First-principles data

hexagonal NiO<sub>2</sub> in P6<sub>3</sub>mc by r²SCAN+D3(BJ) => computed bandgap 1.33 eV
rhombohedral Au<sub>3</sub>Ca<sub>2</sub>Sr<sub>2</sub> in R-3m by DFT-r2SCAN => computed bandgap 0.00 eV
rhombohedral MgSe<sub>5</sub>Te<sub>2</sub>Zn<sub>6</sub> in R3m, ε<sub>biax</sub> = +1.6% in the (0001) plane by DFT-HSE06 => computed bandgap 1.33 eV
orthorhombic BaC<sub>2</sub>N<sub>4</sub>Zn in Pbca by DFT-HSE06 => computed bandgap 4.99 eV
tetragonal MgPt<sub>2</sub>ScY in I-4m2 by HISS => computed bandgap 0.00 eV
hexagonal Ge<sub>2</sub>Pd<sub>6</sub>S(10-10) surface in P-62m, slab thickness = 12.0 Å by DFT-HSE06 => computed bandgap 0.00 eV
orthorhombic Co<sub>3</sub>Ni<sub>3</sub>RuTi in Amm2 by OFR2 => computed bandgap 0.00 eV
monoclinic O<sub>5</sub>Ta<sub>2</sub> in C2 by DFT-HSE06 => computed bandgap 3.80 eV [measured: O5Ta2 (Amm2): band gap = 4.0 eV (powder, diffuse reflectance)]
monoclinic Ca<sub>4</sub>S<sub>5</sub>Sr in C2/m by HSE12s => computed bandgap 3.46 eV
triclinic BiO<sub>4</sub>Zr in P-1 by DFT-HSE06 => computed bandgap 2.26 eV
tetragonal Pt<sub>2</sub>ScTi in P4/mmm by rev-vdW-DF2+SOC => computed bandgap 0.00 eV
monoclinic C<sub>11</sub>H<sub>16</sub>Cl<sub>4</sub> in P2<sub>1</sub> by DFT-HSE06 => computed bandgap 4.78 eV
MnSe in Cmc21 by r²SCANh => computed bandgap 3.26 eV [measured: MnSe (NaCl type, Fm-3m): band gap = 2.5 eV]
orthorhombic Se<sub>4</sub>SnZr in Imm2 by an optimally tuned hybrid with spin-orbit coupling => computed bandgap 1.23 eV
Cu2Ga2TeS3 in C2 by DFT-HSE06 => computed bandgap 1.77 eV
monoclinic C<sub>10</sub>H<sub>16</sub>Cl<sub>4</sub>Se in C2/c by DFT-HSE06 => computed bandgap 4.71 eV